compound  symmetry  system  measured  method  result
super-tetragonal BiFeO3  -  transition: Néel  BiFeO3 (R3c): highest magnon energy = 72.5 meV (at 5 K, by inelastic neutron scattering, on co-aligned single crystals)  r2SCAN+U fit to orders  Néel temperature in the mean-field approximation from a fit to the energies of magnetic configurations 519 K; Weiss constant from a fit to ordered spin states -632 K; magnon band width W_mag (fit to spin configurations) 55 meV; magnon speed from a fit to the energies of magnetic configurations 21.9 km/s
Ba3MnS5  P6_3/m, hexagonal  transition: Néel  -  r2SCAN+rVV10 fit to orders, mean field  Néel temperature in the mean-field approximation from a fit to the energies of magnetic configurations 292 K
Fe(OH)3  Cc, monoclinic  transition: Néel  -  r2SCAN+U+rVV10 fit to orders, mean field  Néel temperature in the mean-field approximation from a fit to the energies of magnetic configurations 581 K
BaCo2O4  Cmc21  transition: Néel  -  r2SCAN+U fit to orders  Néel temperature in the mean-field approximation from a fit to the energies of magnetic configurations 1013 K; Weiss constant from a fit to ordered spin states -1092 K; magnon band width W_mag (fit to spin configurations) 142 meV; magnon speed from a fit to the energies of magnetic configurations 32.6 km/s
CoF3  C2/c, monoclinic  transition: Néel  -  r2SCAN fit to orders, mean field  Néel temperature in the mean-field approximation from a fit to the energies of magnetic configurations 616 K
MnFeF6  C2/c, monoclinic  transition: Néel  -  r2SCAN+U fit to orders, mean field  Néel temperature in the mean-field approximation from a fit to the energies of magnetic configurations 246 K
NiPdCl4  P2_1/m, monoclinic  transition: Néel  -  r2SCAN+U+rVV10 fit to orders, mean field  Néel temperature in the mean-field approximation from a fit to the energies of magnetic configurations 263 K
chalcopyrite AgFeSe2  I-42d  transition: Néel  -  r2SCAN fit to orders  Néel temperature in the mean-field approximation from a fit to the energies of magnetic configurations 1484 K; Weiss constant from a fit to ordered spin states -2017 K
CrF3  R-3c, rhombohedral  transition: Néel  Curie-Weiss temperature = -124 K  r2SCAN+U fit to orders  Néel temperature in the mean-field approximation from a fit to the energies of magnetic configurations 31 K; Weiss constant from a fit to ordered spin states -24 K; magnon band width W_mag (fit to spin configurations) 6 meV; magnon speed from a fit to the energies of magnetic configurations 1.8 km/s
Mn(NH3)S  P21/m  transition: Néel  -  r2SCAN+rVV10 fit to orders, mean field  Néel temperature in the mean-field approximation from a fit to the energies of magnetic configurations 849 K
Rb2Mn3SnAs4  Cm  transition: Néel  -  r2SCAN+rVV10 fit to orders, mean field  Néel temperature in the mean-field approximation from a fit to the energies of magnetic configurations 1222 K
Ni2SeBr2  P-3m1  transition: Néel  -  r2SCAN+rVV10 fit to orders, mean field  Néel temperature in the mean-field approximation from a fit to the energies of magnetic configurations 865 K